First-principles data

We ran r²SCAN, harmonic on KAu3S2 (P-3m1) (element: K) and found that its first phonon band gap edge ratio from r2SCAN (upper/lower, 1 when there is no gap) is 2.64, its r2SCAN zero-point vibrational energy is 24.8 meV/atom, its vibrational entropy S_vib at 298 K (r2SCAN) is 288.0 J/(mol K), its potassium phonon band centre ω_av (r2SCAN) is 54 cm^-1, its r²SCAN average force constant of potassium is 7 N/m and its RMS displacement of K along one axis at 0 K (r2SCAN) is 0.0929 Å.

When Tm4RhHg3 (P4/mmm) is calculated with PBEsol, quasi-harmonic to first order, at constant pressure, with the electrons' part, if any, the isobaric heat capacity C_p at 300 K (PBEsol) is 206.4 J/(mol K).

We ran PBEsol, harmonic, at constant volume on Na2Li2BaTe3 (P4mm) (element: Ba) and found that its PBEsol harmonic phonon heat capacity C_V at 298 K is 188.0 J/(mol K).

We ran PET-OMAD, quasi-harmonic to first order, at constant pressure (on a structure that the potential relaxed and DFT didn't) on PdP2 (palladium diphosphide) (C2/c) and found that its MLIP-predicted specific heat at constant pressure at 300 K is 63.9 J/(mol K).

We ran r²SCAN, harmonic, at constant volume on GdReH9 (P-6m2) (element: H) and found that its r2SCAN harmonic phonon heat capacity at 298 K is 106 J/(mol K).

We ran PBEsol, harmonic, at constant volume on SrY2BeO5 (I4/mcm) and found that its PBEsol harmonic phonon heat capacity C_V at 298 K is 172.8 J/(mol K).

We ran DFT (PBEsol) on rock-salt ZrC (Fm-3m) (at 4 GPa) and found that its average linear CTE at 300 K is 4.915 10⁻⁶/K, its average Grüneisen parameter at 300 K is 1.511, its heat capacity at 300 K under constant pressure is 37.46 J/(mol K) and its entropy S at T = 298.15 K is 32.12 J/(mol K). Experiment gives ZrC (B1, Fm-3m) at ambient pressure a heat capacity of 37.8 J/(mol K). Experiment gives ZrC (Fm-3m) at ambient pressure a standard entropy of 33.32 J/(mol K) (298 K). Experiment gives ZrC (face-centred cubic, Fm-3m) at ambient pressure a linear thermal expansion coefficient of 6.7 10⁻⁶/K (293 to 873 K).

When HfNiGe (F-43m) is calculated with PET-OMAD-S (machine-learned potential), the average linear CTE at 300 K is 7.775 10⁻⁶/K, the average Grüneisen parameter at 300 K is 1.428, the heat capacity at 300 K under constant pressure is 70.77 J/(mol K) and the entropy S at T = 298.15 K is 94.44 J/(mol K).

When CsSrAs (P4/nmm) (element: Sr) is calculated with r²SCAN, harmonic, the first phonon band gap edge ratio from r2SCAN (upper/lower, 1 when there is no gap) is 1, the r2SCAN zero-point vibrational energy is 16.4 meV/atom, the vibrational entropy S_vib at 298 K (r2SCAN) is 152.7 J/(mol K), the strontium phonon band centre ω_av (r2SCAN) is 111 cm^-1, the r²SCAN average force constant of strontium is 72 N/m and the RMS displacement of Sr along one axis at 0 K (r2SCAN) is 0.047 Å.

We ran PET-OMAD-S (machine-learned potential) on CuPt-ordered InGaP2 and found that its entropy S at T = 298.15 K is 119.72 J/(mol K).

When Li4NpO5 (I4/m) is calculated with PBEsol, harmonic, at constant volume, the PBEsol harmonic phonon heat capacity C_V at 298 K is 198 J/(mol K).

We ran PBEsol, quasi-harmonic to first order, at constant pressure, with the electrons' part, if any on DyTl (Pm-3m) and found that its isobaric heat capacity C_p at 300 K (PBEsol) is 51.8 J/(mol K).

When MoW2 (I4/mmm) is calculated with DFT (PBEsol), the entropy S at T = 298.15 K is 94.05 J/(mol K).

We ran PET-MAD, harmonic (on a structure that the potential relaxed and DFT didn't) on TaNbSe2S4 (P21/m) and found that its upper edge divided by lower edge of the lowest-frequency gap in the phonon spectrum computed with a machine-learning force field (1 without a gap) is 1.34, its E_ZP (ML potential) is 38.8 meV/atom, its S_vib (298 K, MLIP) is 236.8 J/(mol K) and its harmonic heat capacity at 298 K by a learned potential is 180.8 J/(mol K).

We ran PET-OMAD-S (machine-learned potential) on InI (indium(I) iodide) (Cmcm) (P = 2 GPa) and found that its lowest q = 0 optical phonon frequency ν_opt (minus sign if imaginary) is 33.42 cm^-1, its average linear CTE at 300 K is 28.55 10⁻⁶/K, its average Grüneisen parameter at 300 K is 2.020, its heat capacity at 300 K under constant pressure is 51.98 J/(mol K) and its entropy S at T = 298.15 K is 109.92 J/(mol K). Measurements on InI (Cmcm) at ambient pressure find a linear thermal expansion coefficient of 36 10⁻⁶/K (along b, 298 to 498 K, X-ray diffraction), a heat capacity of 52.7 J/(mol K) (single crystal, 300 K) and a standard entropy of 124 J/(mol K).

When NaCl-type scandium arsenide (ScAs) is calculated with PET-OMAD-S (machine-learned potential), the average linear CTE at 300 K is 11.69 10⁻⁶/K, the average Grüneisen parameter at 300 K is 1.603, the heat capacity at 300 K under constant pressure is 47.26 J/(mol K) and the entropy S at T = 298.15 K is 59.44 J/(mol K).

We ran PBEsol, harmonic, at constant volume on NbBe2B2 (I4/mmm) and found that its PBEsol harmonic phonon heat capacity C_V at 298 K is 79.5 J/(mol K).

We ran DFT (PBEsol) on PtCuAl (Imm2) and found that its lowest q = 0 optical phonon frequency ν_opt (minus sign if imaginary) is 123.7 cm^-1, its average linear CTE at 300 K is 11.57 10⁻⁶/K, its average Grüneisen parameter at 300 K is 2.236, its heat capacity at 300 K under constant pressure is 71.82 J/(mol K) and its entropy S at T = 298.15 K is 98.94 J/(mol K).

We ran r²SCAN with the coupling to phonons on AlB2-type scandium diboride and found that its linear specific heat coefficient at the r2SCAN level is 2.62 mJ/(mol K²). Experimentally, it has a Sommerfeld coefficient of 2.199 mJ/(mol K²).

We ran PBEsol+DMFT at 600 K on TiHCl (R-3m) and found that its magnetic-ion share of the DMFT DOS at the gap edge where that share is smaller (0 if gapless or if a wide band sets the gap) is 0.0 % and its electronic heat capacity coefficient by DMFT is 4.5 mJ/(mol K²).

When cubic boron nitride (BN) is calculated with DFT (PBEsol), the average linear CTE at 300 K is 1.635 10⁻⁶/K, the average Grüneisen parameter at 300 K is 0.830, the heat capacity at 300 K under constant pressure is 16.226 J/(mol K) and the entropy S at T = 298.15 K is 6.718 J/(mol K). Experimentally, it has a linear thermal expansion coefficient of 3.5 10⁻⁶/K (cubic (zincblende), 273 to 673 K, approximate) and a heat capacity of 16 J/(mol K) (zincblende). Experimentally, BN (phase not stated) has a standard entropy of 3.54 cal/(mol K) (298 K).

When CuScS2 (P3m1) is calculated with r²SCAN, harmonic, at constant volume, the r2SCAN harmonic phonon heat capacity at 298 K is 90.4 J/(mol K).

We ran DFT (PBE) on Mo (molybdenum) (P = 5 GPa) and found that its average linear CTE at 300 K is 4.869 10⁻⁶/K, its average Grüneisen parameter at 300 K is 1.628, its heat capacity at 300 K under constant pressure is 23.81 J/(mol K) and its entropy S at T = 298.15 K is 28.83 J/(mol K). Experiment gives Mo (Im-3m) at ambient pressure a Grüneisen parameter of 1.52 and a standard entropy of 6.83 cal/(mol K) (298 K, low-temperature calorimetry). Experiment gives Mo (bcc, Im-3m) at ambient pressure a linear thermal expansion coefficient of 5.2 10⁻⁶/K and a heat capacity of 24.1 J/(mol K) (293 K).

When YMgZn2 (Fm-3m) is calculated with PBEsol, harmonic, the top-to-bottom frequency ratio of the lowest-lying gap in the PBEsol phonon spectrum (1 when there is no gap) is 1.15, the harmonic ZPVE at the GGA-PBEsol level is 28.0 meV/atom and the PBEsol vibrational entropy S_vib at 298 K is 142.8 J/(mol K).

When antifluorite potassium selenide (K2Se) is calculated with PET-OMAD-S (machine-learned potential), the average linear CTE at 300 K is 30.51 10⁻⁶/K, the average Grüneisen parameter at 300 K is 1.401, the heat capacity at 300 K under constant pressure is 76.14 J/(mol K) and the entropy S at T = 298.15 K is 135.72 J/(mol K).

When LuZn12 (I4/mmm) is calculated with PBEsol, quasi-harmonic to first order, at constant pressure, with the electrons' part, if any, the isobaric heat capacity C_p at 300 K (PBEsol) is 326 J/(mol K).

We ran DFT (PBEsol) on ScCuSn (F-43m) and found that its lowest q = 0 optical phonon frequency ν_opt (minus sign if imaginary) is 185.6 cm^-1, its average linear CTE at 300 K is 11.03 10⁻⁶/K, its average Grüneisen parameter at 300 K is 1.553, its heat capacity at 300 K under constant pressure is 71.94 J/(mol K) and its entropy S at T = 298.15 K is 96.96 J/(mol K).

When Sr2Si (distrontium silicide) (Fm-3m) (element: Sr) is calculated with a learned potential, harmonic, on a structure that the potential relaxed and DFT didn't, the upper edge divided by lower edge of the lowest-frequency gap in the phonon spectrum computed with a machine-learning force field (1 without a gap) is 1.15, the E_ZP (ML potential) is 23.9 meV/atom, the S_vib (298 K, MLIP) is 120.3 J/(mol K), the average vibrational frequency of Sr from a machine-learning potential is 97 cm^-1 and the one-dimensional root-mean-square displacement of strontium at 298 K (MLIP) is 0.119 Å.

When Rb (rubidium) (Im-3m) (P = 6 GPa) is calculated with PET-OMAD-S (machine-learned potential), the average linear CTE at 300 K is 2.117 10⁻⁶/K, the average Grüneisen parameter at 300 K is 0.135, the heat capacity at 300 K under constant pressure is 24.71 J/(mol K) and the entropy S at T = 298.15 K is 55.20 J/(mol K). In the lab, Rb (Im-3m) at ambient pressure shows a linear thermal expansion coefficient of 90 10⁻⁶/K (293 K), a Grüneisen parameter of 1.48 (298 K, from expansion, compressibility and heat capacity) and a heat capacity of 7.3 cal/(mol K) (298 K). In the lab, Rb (bcc, Im-3m) at ambient pressure shows a standard entropy of 76.8 J/(mol K) (298 K).

When TiTaH4 (P4/mmm) (element: H) is calculated with PBEsol, harmonic, at constant volume, the PBEsol harmonic phonon heat capacity C_V at 298 K is 54.6 J/(mol K).

When KH (potassium hydride) (Fm-3m) is calculated with PET-OMAD-S (machine-learned potential) (remark: doubtful), the average linear CTE at 300 K is 44.99 10⁻⁶/K, the average Grüneisen parameter at 300 K is 1.376, the heat capacity at 300 K under constant pressure is 39.60 J/(mol K) and the entropy S at T = 298.15 K is 52.64 J/(mol K). As measured, it has a linear thermal expansion coefficient of 31.9 10⁻⁶/K (295 to 543 K, in situ synchrotron powder XRD) and a heat capacity of 37.91 J/(mol K).

When BiCl3 (bismuth chloride) (P-3) is calculated with a learned potential, harmonic, on a structure that the potential relaxed and DFT didn't, the upper edge divided by lower edge of the lowest-frequency gap in the phonon spectrum computed with a machine-learning force field (1 without a gap) is 1.24, the E_ZP (ML potential) is 27.4 meV/atom and the S_vib (298 K, MLIP) is 158.8 J/(mol K). In the lab, BiCl3 (phase not stated) shows a standard entropy of 177 J/(mol K) (298.15 K).